Computed values

hybrid DFT (HSE06) gives TiTaNiGe5 [P4/mmm, #123] a volume of 15.4 Å³ per atom. DFT (r2SCAN) gives MgBeS2 [I-42d, #122] a lattice thermal conductivity along a at 300 K by the Boltzmann equation in r2SCAN of 25.51 W/(m K), a lattice thermal conductivity along b at 300 K by the Boltzmann equation in r2SCAN of 25.51 W/(m K), a lattice thermal conductivity along c at 300 K by the Boltzmann equation in r2SCAN of 21.43 W/(m K), a free path beyond which half of the heat is carried at 300 K by the Boltzmann equation in r2SCAN of 93.7 nm, a mean lattice thermal conductivity with one isotope of each element at 300 K by the Boltzmann equation in r2SCAN of 25.02 W/(m K) and a share of the heat-carrying phonons' scattering that is by four-phonon collisions at 300 K by the Boltzmann equation in r2SCAN of 5.6 %. hybrid DFT (HSE06) gives BiCuW2O8 [P2/c] a net magnetic moment of 0.00 μB per atom. r2SCAN, for the best-conducting or the mean polarisation gives Tb2MgGe2 [P4/mbm] (remark: above a zero of ε1 at 0.72 eV that is too damped to count) an energy of the lowest plasmon for the best-conducting or the mean polarisation of 14.77 eV. r2SCAN+rVV10 gives SnTe3 [Cmcm] an interband ε2 (0.5 eV) of 53, an interband ε2 (0.75 eV) of 33, an interband ε2 (1 eV) of 24, an interband ε2 (1.25 eV) of 23, an interband ε2 (1.5 eV) of 21 and an interband ε2 (2 eV) of 21. G0W0+BSE gives BaCaNH [P63mc] a binding energy of the lowest direct exciton of 0.448 eV and an energy of the lowest bright exciton of 2.452 eV. DFT (r2SCAN) gives CaLa4Mg5 [P4/mmm, #123] an elastic constant (C11) of 44.4 GPa, an elastic constant (C12) of 28.8 GPa, an elastic constant (C13) of 24.6 GPa, an elastic constant (C33) of 40.7 GPa, an elastic constant (C44) of 31.8 GPa and an elastic constant (C66) of 36.7 GPa. DFT (r2SCAN) gives Sc4IrZn2Ga [R-3m, #166] an elastic constant (C11) of 187 GPa, an elastic constant (C12) of 67.9 GPa, an elastic constant (C13) of 49.8 GPa, an elastic constant (C33) of 216 GPa, an elastic constant (C44) of 50.2 GPa and an elastic constant (C14) of -22.7 GPa. r2SCAN+rVV10 shifted to the HSE06 gap predicts that C12H15ClN2OS [P-1, #2] has a refractive index at long wavelengths of 1.72, an electronic permittivity of 2.97, a refractive index at 589 nm of 1.76, a birefringence at long wavelengths of 0.199, a birefringence at 589 nm of 0.223 and a Abbe number of 28. DFT (r2SCAN) gives Ta4WMo3 [Pmmm, #47] a bulk modulus of 244 GPa. r2SCAN with HSE06 band edges gives amorphous Al2O3 with a MgPt metal gate (remark: a learned potential made the glass; doubtful) a hole barrier of 4.578 eV. MACE-MPA-0 (machine-learned potential) gives CoSn2 [Fm-3m, #225] (-0.5% biaxial strain in the (001) plane) a lowest optical phonon at the zone centre (negative if imaginary) of 146.3 cm⁻¹. In the lab, Sc2Co (I4/mcm) shows a = 6.374, c = 5.616 Å (CuAl2 type). DFT (r2SCAN) gives Sc2Co [I4/mcm, #140] a density of 4.463 g/cm³, a mean distance to the nearest neighbour of 2.701 Å, a lattice constant a of 6.277 Å, a lattice constant c of 5.622 Å and a mean distance from the Sc site to its 15 nearest neighbours of 3.173 Å. r2SCAN with HSE06 band edges gives the NiP3/SiGe(110) interface (remark: this method failed its lab check) an electron barrier of 0.35 eV and a hole barrier of 0.68 eV. DFT (r2SCAN) gives Li2GeO3 [C2/m, #12] a distance to the next valence band of 0.06 eV. hybrid DFT (HSE06) predicts that Hf on Ga's site next to Li on Ga's site in β-Ga2O3 [C2/m] (remark: shallow levels aren't counted) has a highest stable charge of 2 e and a lowest stable charge of -1 e. r2SCAN+rVV10 shifted to the HSE06 gap predicts that C11H11N3 [C2, #5] has a refractive index at long wavelengths of 1.97, an electronic permittivity of 3.89, a refractive index at 589 nm of 2.18, a birefringence at long wavelengths of 0.656, a birefringence at 589 nm of 0.997 and a Abbe number of 3.9. DFT (r2SCAN) predicts that Nb2RuNi [P4/mmm] has a density of 9.637 g/cm³, a mean distance to the nearest neighbour of 2.729 Å, a lattice constant a of 4.010 Å, a lattice constant c of 3.702 Å and a mean distance from the Nb site to its 12 nearest neighbours of 2.765 Å. DFT (r2SCAN) predicts that Pb2CuPuS5 [Cmc21, #36] has a states at the Fermi level of 0.40 per eV per atom. r2SCAN+rVV10 with HSE06 band edges gives a vertical MoTe2/PtS2 heterostructure of monolayers (remark: this method failed a lab check: barrier for holes) a hole barrier from the lower sheet into the upper of -1.66 eV. DFT (r2SCAN) predicts that La4Ge3Si [Pmm2, #25] has a nearest neighbours (Ge–Si) of 2.61 Å, a nearest neighbours (Ge–Ge) of 2.66 Å, a nearest neighbours (La–Ge) of 3.16 Å and a nearest neighbours (La–Si) of 3.17 Å. DFT (r2SCAN) predicts that a chlorine substitutional on fluorine (Cl(F)) (site 2 of 5) in BaAgF5 [P-1, #2] (1 in 20) has a lattice constant a of 4.403 Å, a lattice constant b of 6.954 Å, a lattice constant c of 7.868 Å, a mean distance from the doped site to its nearest neighbour of 2.228 Å and a change in volume per atom of 5.057 %. Experiment gives Mg3Si4O10(OH)2 (P-1) a thermal conductivity of 5.19 W/(m K) (talc, 298 K, natural). r2SCAN+rVV10 gives Mg3Si4O10(OH)2 [P-1] (at 300 K) a lattice thermal conductivity (c) of 2.8 W/(m K). DFT (r2SCAN) gives ScRu [Imma, #74] an interband ε2 (0.5 eV) of 44, an interband ε2 (0.75 eV) of 34, an interband ε2 (1 eV) of 36, an interband ε2 (1.25 eV) of 37, an interband ε2 (1.5 eV) of 34 and an interband ε2 (2 eV) of 23. r2SCAN+rVV10 predicts that LaAlO3(110) (Pm-3m) with a La2Si2O7(011) (P21/c) overlayer has a work of separation of 1.22 J/m², a shortest distance across of 1.87 Å and an interface dipole of -3.42 eV. DFT (r2SCAN) predicts that InBS2 [R-3m, #166] has an isochoric specific heat at 298 K of 0.423 J/(g K). r2SCAN+U gives InVBr2F [P4/mmm, #123] a nearest neighbours (V–F) of 2.03 Å, a nearest neighbours (V–Br) of 2.71 Å and a nearest neighbours (In–Br) of 3.38 Å. SevenNet-l3i5 (machine-learned potential) predicts that MgZn4SeS4 [Cm, #8] has a volume of 21.5 Å³ per atom. r2SCAN+rVV10 predicts that Cs2SnCl6(110) (Fm-3m) with an AgInSe2(110) (I-42d) overlayer has a work of separation of 0.134 J/m², a shortest distance across of 2.76 Å and an interface dipole of 0.648 eV. When MnS (Fm-3m) is measured, the volume is 17.82 Å³/atom (diffraction). r2SCAN+U+rVV10 gives α-MnS a volume of 17.6 Å³ per atom. DFT (r2SCAN) gives Sc2MgAu3 [P-3m1, #164] a states at the Fermi level of 0.53 per eV per atom. DFT (r2SCAN) gives Hf3C2Sb [P63/mmc, #194] an elastic constant (C11) of 274 GPa, an elastic constant (C12) of 128 GPa, an elastic constant (C13) of 114 GPa, an elastic constant (C33) of 307 GPa and an elastic constant (C44) of 119 GPa.